Formula & Symmetry & Case & Method & Result & measured \\
\hline
cubic PtCo$_{3}$ & Pm$\bar{3}$m & biaxially strained by -2.4% in the (110) plane & DFT (PBEsol) & electronic density of states near the Fermi level (within about 0.2 eV) 1.197 states/eV per atom; Fermi velocity averaged over the Fermi surface 3.131 10⁵ m/s; spin polarization ratio near the Fermi energy -59.26 %; maximum atom-resolved spin moment 1.688 μ_B; μ$_{orb}$ of the most magnetic element 0.067 μ_B; energy relative to the unstrained structure 21.68 meV atom⁻¹ & - \\
orthorhombic W$_{2}$B$_{3}$ & Imm2 & (100) biaxial strain, ε$_{∥}$ = +1%, ε$_{⊥}$ = 0 & LAK & electronic density of states near the Fermi level (within about 0.2 eV) 0.256 states/eV per atom & - \\
purple plague (AuAl$_{2}$) & Fm$\bar{3}$m & biaxially strained by +1.2% in the (001) plane & MN12-SX & electronic density of states near the Fermi level (within about 0.2 eV) 0.274 states/eV per atom; Fermi velocity averaged over the Fermi surface 11.96 10⁵ m/s & - \\
tetragonal ErTiSi & P4/nmm & - & WC & electronic density of states near the Fermi level (within about 0.2 eV) 6.124 states/eV per atom; spin polarization ratio near the Fermi energy -83.55 %; maximum atom-resolved spin moment 2.522 μ_B & ordered moment = 8.4 μB (for Er, give or take 0.5, at 2 K, by neutron diffraction, on a powder) \\